DFT results

[r²SCAN+rVV10] In2NpBr4F2 (No. 12): electrons per atom (filled shells, Np 5f) = 3.8, band centre from the valence band top (filled shells, Np 5f) = -0.99 eV, electrons per atom (filled shells, Br 4p) = 5.3, band centre from the valence band top (filled shells, Br 4p) = -2.24 eV, electrons per atom (filled shells, F 2p) = 5.4, band centre from the valence band top (filled shells, F 2p) = -4.79 eV
[DD-RSH-CAM] orthorhombic perovskite strontium hafnate (No. 62), H interstitial: transition level above valence band (+1/-1) = 5.18 eV, transition level below conduction band (+1/-1) = 2.02 eV
[r²SCAN+rVV10 shifted to the HSE06 gap] C13H22O3 (No. 4): refractive index at 589 nm (at 5° from c) = 1.60, refractive index at 589 nm (along b) = 1.65, refractive index at 589 nm (nearly perpendicular to the bc plane) = 1.65
[HSE06 + spin-orbit coupling] Sr3In5 (Cmcm), electrons: Seebeck coefficient at 600 K (doping 1e+18 per cm³) = 12 μV/K, Seebeck coefficient at 600 K (doping 1e+19 per cm³) = 12 μV/K, Seebeck coefficient at 600 K (doping 1e+20 per cm³) = 13 μV/K, Seebeck coefficient at 600 K (doping 1e+21 per cm³) = 22 μV/K
[HSE06] Rb2Mg3Cl8 (C2/m): computed band gap = 6.25 eV
[AMSET without the carriers' screening of phonons (r²SCAN's bands fitted to HSE06's, with spin-orbit coupling)] Cd4GeSe6 (No. 9): mobility of holes at 600 K by AMSET = 5 cm²/(V s), peak power factor with holes at 600 K by AMSET = 4.1 μW/(cm K²), Seebeck coefficient with 10¹⁹ holes per cm³ at 600 K by AMSET = 422 μV/K, peak figure of merit with holes at 600 K for an assumed lattice = 0.21, mobility of holes at 600 K by AMSET along the second-best axis = 5 cm²/(V s), rate at which polar phonons scatter holes in the pure crystal at 600 K = 285.1 per ps
[MACE-MPA-0 (machine-learned potential)] zinc-blende InP (F-43m) (remark: without LO-TO splitting): top optical phonon = 282 cm⁻¹ [experimental value: highest zone-centre phonon = 302 cm⁻¹ (zinc blende, confocal micro-Raman)]
[HSE06 + spin-orbit coupling] MgHgSi2As4 (I-4), electrons: highest power factor over relaxation time (300 K) = 4.3 ×10¹⁰ W/(m K² s), highest power factor over relaxation time (600 K) = 19 ×10¹⁰ W/(m K² s), highest power factor over relaxation time (900 K) = 43 ×10¹⁰ W/(m K² s)
[r²SCAN+rVV10] I4/mmm SnF4(001) on Pbam PbZrO3(001): work of separation = 0.604 J/m², shortest distance across = 2.29 Å, interface dipole = 1.95 eV
[r²SCAN] FeZn2Al6 (P-62m), -0.5% biaxial strain in the (0001) plane: density of states within about 0.2 eV of the Fermi level = 0.369 states/eV per atom, energy relative to the unstrained cell = 0.571 meV/atom, mean in-plane stress, positive in tension = -1.199 GPa
[r²SCAN] Ba2CaPd4In3 (No. 115): resistivity times mean free path along worst axis = 21.8 ×10⁻¹⁶ Ω m²
[RPBE] hemimorphite (Zn4Si2O7(OH)2·H2O): lattice constant a = 8.663 Å, lattice constant b = 10.932 Å, lattice constant c = 5.258 Å [experimental value: a = 8.388, b = 10.718, c = 5.131 Å (diffraction, on the paper's own axes)]
[r²SCAN] Ge2SiC2 (Ima2): density = 4.937 g/cm³, mean distance to the nearest neighbour = 1.842 Å, lattice constant a = 2.587 Å, lattice constant b = 5.420 Å, lattice constant c = 18.94 Å, mean distance from the Si site to its 3 nearest neighbours = 2.321 Å
[r²SCAN with HSE06 band edges] AgSnO(AsO4) (No. 15), vacancy on the As sublattice (remark: further charges may be stable): transition level above valence band (0/-2) = 0.96 eV, transition level below conduction band (0/-2) = 1.33 eV
[r²SCAN] TaV5S2 (No. 71): largest spin moment within a sphere = 0.35 μB
[r²SCAN0] La4FeSb2Se10 (No. 57): spin moment of Fe = 3.50 μB